Calculated properties

## NiAs-type TiS
DFT-PBEsol results
entropy at 298.15 K: 42.88 J/(mol K)
experimental value: standard entropy = 13.5 cal/(mol K) (298 K)

## rock-salt BaSe (Fm-3m)
DFT (LDA) results
direction-averaged CLTE at room temperature: 12.60 ×10⁻⁶ K⁻¹
Gruneisen gamma at room temperature: 1.408
Cp(300 K): 49.66 J/(mol K)
entropy at 298.15 K: 89.60 J/(mol K)
experimental value: standard entropy = 89.6 J/(mol K) (298 K)

## ZrSeO3F2 (Pnma)
a learned potential, harmonic, on a structure that the potential relaxed and DFT didn't results
upper-to-lower edge frequency ratio of the lowest phonon band gap (machine-learning potential, 1 if no gap): 1.26
zero-point vibrational energy (ZPVE) from a machine-learning interatomic potential: 66.4 meV/atom
MLIP vibrational entropy S_vib at 298 K: 152.6 J/(mol K)

## half-Heusler TiPtGe (F-43m), at 3 GPa
PET-OMAD-S (machine-learned potential) results
softest optical mode frequency at q = 0 (negative if unstable): 206.5 cm⁻¹
direction-averaged CLTE at room temperature: 7.425 ×10⁻⁶ K⁻¹
Gruneisen gamma at room temperature: 1.709
Cp(300 K): 69.87 J/(mol K)
entropy at 298.15 K: 91.02 J/(mol K)

## fcc Ag
DFT-PBE results
direction-averaged CLTE at room temperature: 21.02 ×10⁻⁶ K⁻¹
Gruneisen gamma at room temperature: 2.511
Cp(300 K): 25.74 J/(mol K)
entropy at 298.15 K: 44.26 J/(mol K)
experimental value: linear thermal expansion coefficient = 19 10⁻⁶/K (298 K), Grüneisen parameter = 2.4 (close-packed), heat capacity = 25.2 J/(mol K) (298 K), standard entropy = 42.6 J/(mol K) (298.15 K, evaluated compilation)

## ordered Mg₀.₅Cd₀.₅Se (P3m1)
PET-OMAD-S (machine-learned potential) results
entropy at 298.15 K: 78.40 J/(mol K)

## TiO (P6₃/mmc)
PET-OMAD-S (machine-learned potential) results
entropy at 298.15 K: 32.48 J/(mol K)
experimental value: TiO (α): standard entropy = 34.74 J/(mol K) (298 K)

## NaRh₂As₂ (I4/mmm), element: Na
PET-MAD, harmonic, on a structure that the potential relaxed and DFT didn't results
upper-to-lower edge frequency ratio of the lowest phonon band gap (machine-learning potential, 1 if no gap): 1.21
zero-point vibrational energy (ZPVE) from a machine-learning interatomic potential: 29.1 meV/atom
MLIP vibrational entropy S_vib at 298 K: 178.0 J/(mol K)
sodium phonon band centre from a machine-learned interatomic potential: 112 cm⁻¹
average Na force constant (MLIP): 17 N/m
1D u_rms (Na, 0 K, ML potential): 0.0823 Å

## RbO₂ (I4/mmm)
PET-OMAD-S (machine-learned potential) results
remark: doubtful
direction-averaged CLTE at room temperature: 49.38 ×10⁻⁶ K⁻¹
basal-plane linear expansion coefficient α⊥ at room temperature: 61.44 ×10⁻⁶ K⁻¹
linear thermal expansion coefficient parallel to the c axis at room temperature: 25.27 ×10⁻⁶ K⁻¹
Gruneisen gamma at room temperature: 2.114
Cp(300 K): 71.85 J/(mol K)
entropy at 298.15 K: 109.65 J/(mol K)

## ordered Zr₀.₇₅Ti₀.₂₅N (Pm-3m)
DFT-PBEsol results
direction-averaged CLTE at room temperature: 6.478 ×10⁻⁶ K⁻¹
Gruneisen gamma at room temperature: 1.824
Cp(300 K): 39.88 J/(mol K)
entropy at 298.15 K: 37.02 J/(mol K)

## KYS2 (R-3m)
DFT-PBEsol results
entropy at 298.15 K: 126.80 J/(mol K)

## YAu2Sn (Fm-3m)
PET-OMAD-S (machine-learned potential) results
softest optical mode frequency at q = 0 (negative if unstable): 75.16 cm⁻¹
direction-averaged CLTE at room temperature: 18.04 ×10⁻⁶ K⁻¹
Gruneisen gamma at room temperature: 2.647
Cp(300 K): 102.24 J/(mol K)
entropy at 298.15 K: 204.32 J/(mol K)

## LiHgBi (F-43m)
PBEsol, harmonic results
ω_upper/ω_lower for the first phonon band gap (PBEsol, 1 if none): 1.67
ZPE (PBEsol): 20.8 meV/atom
vibrational contribution to the entropy at T = 298 K from DFT-PBEsol: 139.2 J/(mol K)
constant-volume heat capacity at 298 K (PBEsol, harmonic approximation): 72.6 J/(mol K)

## Na₂Sn₂O₃ (I2₁3), element: Na
a learned potential, harmonic, on a structure that the potential relaxed and DFT didn't results
upper-to-lower edge frequency ratio of the lowest phonon band gap (machine-learning potential, 1 if no gap): 1.05
zero-point vibrational energy (ZPVE) from a machine-learning interatomic potential: 42.1 meV/atom
MLIP vibrational entropy S_vib at 298 K: 214.2 J/(mol K)
sodium phonon band centre from a machine-learned interatomic potential: 155 cm⁻¹
1D u_rms (Na, 298 K, ML potential): 0.139 Å

## NiCuAl (P3m1)
PET-OMAD-S (machine-learned potential) results
entropy at 298.15 K: 86.13 J/(mol K)

## LuAsO4 (I41/amd)
DFT-PBEsol results
softest optical mode frequency at q = 0 (negative if unstable): 85.59 cm⁻¹
direction-averaged CLTE at room temperature: 3.832 ×10⁻⁶ K⁻¹
Gruneisen gamma at room temperature: 0.670
Cp(300 K): 111.96 J/(mol K)
entropy at 298.15 K: 120.66 J/(mol K)

## bct In, at 4 GPa
PET-OMAD-S (machine-learned potential) results
remark: doubtful: it relaxed to a cell whose proportions differ from the given one's by over 8%
direction-averaged CLTE at room temperature: 19.95 ×10⁻⁶ K⁻¹
Gruneisen gamma at room temperature: 2.073
Cp(300 K): 25.53 J/(mol K)
entropy at 298.15 K: 51.97 J/(mol K)
experimental value: In (I4/mmm) at ambient pressure: Grüneisen parameter = 2.24, heat capacity = 27.6 J/(mol K) (298 K), standard entropy = 58 J/(mol K) (298 K); In (face-centred tetragonal, I4/mmm) at ambient pressure: linear thermal expansion coefficient = 33 10⁻⁶/K (293 to 373 K)

## Al₃RhO₆ (R3)
PBEsol, quasi-harmonic to first order, at constant pressure, with the electrons' part, if any results
isobaric heat capacity Cp at room temperature (PBEsol): 170 J/(mol K)

## NdScNiAs₂ (P6₃mc)
PBEsol, quasi-harmonic to first order, at constant pressure, with the electrons' part, if any results
isobaric heat capacity Cp at room temperature (PBEsol): 119.5 J/(mol K)

## WC-type NbN (P-6m2)
DFT-PBEsol results
softest optical mode frequency at q = 0 (negative if unstable): 525.9 cm⁻¹
direction-averaged CLTE at room temperature: 4.180 ×10⁻⁶ K⁻¹
basal-plane linear expansion coefficient α⊥ at room temperature: 4.394 ×10⁻⁶ K⁻¹
linear thermal expansion coefficient parallel to the c axis at room temperature: 3.752 ×10⁻⁶ K⁻¹
Gruneisen gamma at room temperature: 1.490
Cp(300 K): 36.64 J/(mol K)
experimental value: NbN (cubic, Fm-3m): linear thermal expansion coefficient = 10.1 10⁻⁶/K (293 to 1273 K); NbN (fcc, Fm-3m): linear thermal expansion coefficient = 10.1 10⁻⁶/K; NbN (phase not stated): linear thermal expansion coefficient = 10.1 10⁻⁶/K (293 to 543 K), heat capacity = 38.99 J/(mol K) (298.15 K)

## galena (PbS) (Fm-3m)
DFT-PBEsol results
direction-averaged CLTE at room temperature: 19.95 ×10⁻⁶ K⁻¹
Gruneisen gamma at room temperature: 2.303
Cp(300 K): 50.34 J/(mol K)
entropy at 298.15 K: 89.60 J/(mol K)
experimental value: linear thermal expansion coefficient = 20.3 10⁻⁶/K (cubic), Grüneisen parameter = 1.94 (298 K, from measured expansion, compressibility, heat capacity), heat capacity = 50 J/(mol K) (298 K), standard entropy = 91.2 J/(mol K) (298.15 K, evaluated compilation)

## Ba₂PI (R-3m)
DFT-PBEsol results
softest optical mode frequency at q = 0 (negative if unstable): 57.71 cm⁻¹
direction-averaged CLTE at room temperature: 17.13 ×10⁻⁶ K⁻¹
Gruneisen gamma at room temperature: 1.413
Cp(300 K): 99.40 J/(mol K)
entropy at 298.15 K: 187.08 J/(mol K)

## ScAlN2 (R-3m)
PET-OMAD-S (machine-learned potential) results
softest optical mode frequency at q = 0 (negative if unstable): 211.9 cm⁻¹
direction-averaged CLTE at room temperature: 7.668 ×10⁻⁶ K⁻¹
basal-plane linear expansion coefficient α⊥ at room temperature: 7.970 ×10⁻⁶ K⁻¹
linear thermal expansion coefficient parallel to the c axis at room temperature: 7.063 ×10⁻⁶ K⁻¹
Gruneisen gamma at room temperature: 1.694
Cp(300 K): 72.64 J/(mol K)

## Sr₄SbAsO (I4mm)
PBEsol, harmonic results
upper edge of the PBEsol phonon spectrum: 411 cm⁻¹
most negative imaginary-mode wavenumber calculated with the PBEsol functional (0 if none): 0 cm⁻¹
lowest zone-centre optic phonon frequency in PBEsol (negative values denote imaginary modes): 70 cm⁻¹
constant-volume heat capacity at 298 K (PBEsol, harmonic approximation): 166.6 J/(mol K)
PBEsol strontium phonon band center: 110 cm⁻¹
PBEsol rms displacement of Sr along one axis at 298 K: 0.114 Å